ScGaB2O6 (R-3)
functional: DFT-r2SCAN
maximum polar LO phonon wavenumber: 1399 cm⁻¹

SrSn4Te5 (Immm)
functional: r2SCAN+rVV10
Sn 5s PDOS per atom integrated over occupied states: 1.9
normalized first moment of the occupied Sn 5s projected density of states about the VBM: -6.36 eV
Sn 5p PDOS per atom integrated over occupied states: 1.9
Te 5s PDOS per atom integrated over occupied states: 1.8
normalized first moment of the occupied Te 5s projected density of states about the VBM: -11.44 eV
Te 5p PDOS per atom integrated over occupied states: 4.5

BaCa2I4Br2 (C2)
functional: DFT-r2SCAN
remark: doubtful
average electron effective mass: 0.77 mₑ

PdNiLa3 (C2/m)
functional: DFT-r2SCAN
enthalpy of formation: -0.43 eV atom⁻¹

TiCu2O4 (Imma)
functional: DFT-r2SCAN
ρ: 5.41 g/cm³
E_compound − E_competing phases: 117 meV per atom
cohesive energy of the solid: 5.15 eV atom⁻¹
N(E_F): 0.22 per eV per atom

PdY2Ge (Amm2)
functional: DFT-r2SCAN
electron-phonon resistivity at 300 K: 41.6 μΩ cm

Zr2PbC (P63/mmc), neutral Zr-on-Pb antisite, 32-atom cell, from the pure elements
functional: DFT-r2SCAN
remark: doubtful
formation energy E_f: 1.43 eV

Nb2V3Fe (P63/mmc)
functional: r2SCAN with spin–orbit coupling
m_orb(Nb) for M ∥ c: -0.002 Bohr magnetons
m_orb(V) for M ∥ c: -0.003 Bohr magnetons
orbital magnetic moment of niobium with spins along the a axis: 0.003 Bohr magnetons
orbital magnetic moment of vanadium with spins along the a axis: -0.005 Bohr magnetons

kotoite-type manganese orthoborate
functional: r2SCAN+U
stiffness matrix element C44: 36.0 GPa
stiffness matrix element C55: 58.4 GPa
stiffness matrix element C66: 47.9 GPa

Ag2Se3 (Fdd2)
functional: r2SCAN+rVV10
magnetization M: 0.00 μB/atom

Zn2Ga2O5 (R3m), electrons
functional: r2SCAN with spin–orbit coupling
Seebeck coefficient α for a doping density of 1e+18/cm³ at 900 K: -454 μV K⁻¹
Seebeck coefficient α for a doping density of 1e+19/cm³ at 900 K: -260 μV K⁻¹
Seebeck coefficient α for a doping density of 1e+20/cm³ at 900 K: -100 μV K⁻¹

CdS(10-10) [P63mc] grown on AlInN2(110) [Pmc21] [wurtzite (10-10)]
functional: r2SCAN+rVV10
separation work: 0.98 J m⁻²
shortest interatomic distance across the interface: 1.80 Å
interfacial dipole energy: 1.13 eV

Se2O5 (diselenium pentoxide) (P21/c)
functional: r2SCAN+rVV10 shifted to the HSE06 gap
589 nm refractive index along an indicatrix axis inclined at 29° to a: 1.83
refractive index along the b axis at 589 nm: 1.98
refractive index at 27° from [001] at a wavelength of 589 nm: 2.01

RuCdCsBr6 (C2), 99Ru Mössbauer spectroscopy
functional: r2SCAN+rVV10
isomer shift (IS) at the Ru site relative to Ru metal: -0.69 mm/s
Ru quadrupole interaction eQV_zz: 1.28 mm/s
zz component of the Ru electric-field-gradient tensor in its principal axis system: 16.6 ×10²¹ V/m²
η of the EFG at Ru: 0.38

MgO (magnesium oxide) (Fm-3m), Au at an interstitial site (Au(i))
functional: r2SCAN with HSE06 band edges
remark: further charges may be stable
number of unpaired spins in charge state +3: 0.00
number of unpaired spins in charge state +2: 1
number of unpaired spins in charge state +1: 0.00
number of unpaired spins in charge state 0: 1
number of unpaired spins in charge state -1: 0.00

CuLa2Ca (P4mm)
functional: DFT-r2SCAN
average QTAIM charge of Ca: 1.18 e
average QTAIM charge of La: 0.16 e
average QTAIM charge of Cu: -1.50 e

K4V2O19S4 (P-1)
functional: DFT-r2SCAN
stiffness matrix element C11: 31.0 GPa
stiffness matrix element C12: 16.8 GPa
stiffness matrix element C13: 16.8 GPa
stiffness matrix element C22: 40.3 GPa
stiffness matrix element C23: 14.6 GPa
stiffness matrix element C33: 39.1 GPa

Sn13Co2 (P-1)
functional: PBEsol+DMFT at 600 K with a fixed double counting, paramagnetic
DMFT-calculated electronic gap of the paramagnet: 0.0 eV
mass enhancement m*/m from DFT+DMFT: 1.09
DMFT-calculated electronic heat capacity coefficient per f.u.: 14.8 mJ/(mol K²)
largest instantaneous local magnetic moment along one axis from DMFT: 1.34 Bohr magnetons
maximum persistent local moment μ_loc (one Cartesian component, paramagnetic DMFT): 0.07 Bohr magnetons

PdMnSb4 (P2/m)
functional: DFT-r2SCAN
stiffness matrix element C46: 1.2 GPa

Ag2SiSe3 (P21/c)
functional: r2SCAN with spin–orbit coupling
remark: The undoped crystal's own electrons and holes change the coefficient by 10 μV/K or more up to 10¹⁸ per cm³ at 900 K, and the second set's often at heavier doping and lower temperature too. Those values hang on the gap, and on giving electrons and holes the same relaxation time. r2SCAN usually makes a gap too narrow. HSE06 gives these bands a gap of 1.68 eV
intrinsic S at T = 900 K (DOS scattering model): -597 μV K⁻¹

SnAu4Sb2 (C2/c)
functional: DFT-r2SCAN
Au 5d PDOS per atom integrated over occupied states: 9.7
gold 5d band centre (filled states only, Fermi level at zero): -4.78 eV
Sn 5s PDOS per atom integrated over occupied states: 1.7
tin 5s band centre (filled states only, Fermi level at zero): -7.16 eV
Sn 5p PDOS per atom integrated over occupied states: 2.6
tin 5p band centre (filled states only, Fermi level at zero): -4.02 eV

AlYLa6 (P4/mmm)
functional: DFT-r2SCAN
Drude plasma energy ħΩ_p: 3.23 eV
root-mean-square Fermi velocity: 3.31 ×10⁵ m/s
bulk resistivity × electron mean free path: 16.6 ×10⁻¹⁶ Ω m²
ω_p,min: 3.23 eV
maximum plasma energy ħω_p: 3.24 eV
ρ_0λ along the best axis: 16.4 ×10⁻¹⁶ Ω m²

AgSc2Si2 (P4/mbm)
functional: MS0
enthalpy of formation: -0.61 eV atom⁻¹

HgP2 (Pna21), O on P's site, site 4a at 0.01 0.73 0.15, in the growth that favours it most
functional: r2SCAN with HSE06 band edges
defect formation energy ΔH_D,q (q = +1, E_F = E_V): 0.97 eV
defect formation energy ΔH_D,q (q = 0, E_F = E_V): 2.27 eV
defect formation energy ΔH_D,q (q = -1, E_F = E_V): 3.10 eV

Ni5Ti3B2 (P4/mbm)
functional: DFT-r2SCAN
largest site-resolved magnetic moment: 0.37 Bohr magnetons
μ_0M: 0.28 T
Fermi-level spin polarization magnitude: 29 %
energy gain of the FM state over the most stable alternative spin configuration: 6 meV per magnetic atom

Na2V(SO4)F3 (P-1)
functional: r2SCAN+U
stiffness matrix element C24: 10.7 GPa
stiffness matrix element C25: -7.5 GPa
stiffness matrix element C26: 11.3 GPa
stiffness matrix element C34: -2.5 GPa
stiffness matrix element C35: -1.0 GPa
stiffness matrix element C36: 3.4 GPa

CuRhNiZr (Pmmm)
functional: DFT-r2SCAN
N_4d(E_F) of Zr in states/(eV·Zr atom): 0.37
N_3d(E_F) of Ni in states/(eV·Ni atom): 0.14
N_4d(E_F) of Rh in states/(eV·Rh atom): 0.055
N_3d(E_F) of Cu in states/(eV·Cu atom): 0.090

orthorhombic MoCaO3(100) slab
functional: DFT-r2SCAN
electron work function: 3.71 eV

C15H13NO7S (P-1)
functional: r2SCAN+rVV10
enthalpy of formation: -0.24 eV atom⁻¹

Rh4TiMg2Ge (P4/mmm)
functional: DFT-r2SCAN
D(E_F): 0.26 per eV per atom

VCuS2 (R3m)
functional: DFT-r2SCAN
minimum copper–sulfur bond distance d_min: 2.19 Å
minimum vanadium–sulfur bond distance d_min: 2.39 Å

LiZnP (F-43m)
functional: DFT-r2SCAN
average volume per atom: 15.5 Å3/atom
measured: volume = 16.08 Å³/atom (diffraction)